DFT results

Compound	Symmetry	System	Theory	Static dielectric constant ε0	experiment
InMnO6Te	Pc	-	r²SCAN+U and HSE06	12.8	-
zinc-blende BeSe	F-43m	at 20 GPa	PBEsol+D3(BJ)	7.2	-
SrSnF6	R-3	-	DFT (r2SCAN)	4.3	-
GaLiSSe	I2_12_12_1	+1.5% biaxial strain in the (001) plane, other dimensions held	DFT (r2SCAN)	7.9	-
Ag5BiF8	I-4	-	DFT (r2SCAN)	17.1	-
Bi2O7Si2	C2/m	at 12 GPa	DFT (PBEsol)	16.2	-
BiNa3O4	P2/c	-	DFT (r2SCAN)	10.8	-
lutetium orthoniobate (LuNbO4)	C2/m	-	DFT (r2SCAN)	45.0	LuNbO4 (C2/c): static permittivity 17.4 (ceramic, microwave frequency (GHz))
B-ditantalum pentoxide	C2/c	at 9 GPa	DFT (r2SCAN)	30.1	Ta2O5 (amorphous) at ambient pressure: static permittivity 25
AlCrNiO4	P4_122	-	r²SCAN+U and HSE06	8.5	-
CuHg2AlTe4	Pmn21	-	r²SCAN and r²SCAN+rVV10	15.4	-
zinc tungsten oxide (ZnWO4)	C2/c	-	r²SCAN and r²SCAN+rVV10	13.5	ZnWO4 (P2/c): static permittivity 15 (microwave permittivity)
BrInTe	P2_1/c	-	r²SCAN and r²SCAN+rVV10	10.3	-
Ba2MgCaSe4	P2/m	-	DFT (r2SCAN)	17.3	-
AsPSr2Zn	Cmc2_1	-	r²SCAN and r²SCAN+rVV10	17.4	-
LaYO2Se	P21/m	-	DFT (r2SCAN)	16.5	-
Ag3NaSe4Zr	P-43m	+2% biaxial strain in the (111) plane, other dimensions held	DFT (r2SCAN)	7.2	-
Na2Al2P2S	C2/m	-	DFT (PBEsol)	13.7	-
FKNb2O6Sr	Immm	-	DFT (r2SCAN)	25.1	-
B2MgS4	I4/m	-	DFT (PBEsol)	14.1	-
BaPd(SeO3)2	C2/c	-	DFT (r2SCAN)	7.8	-
Ge2Mg3O8Zn	R-3m	-	DFT (PBEsol)	9.5	-
Ge2O7ScY	C2	-	DFT (r2SCAN)	11.1	-
AgI4Li2Na	I-42m	-	DFT (PBEsol)	5.2	-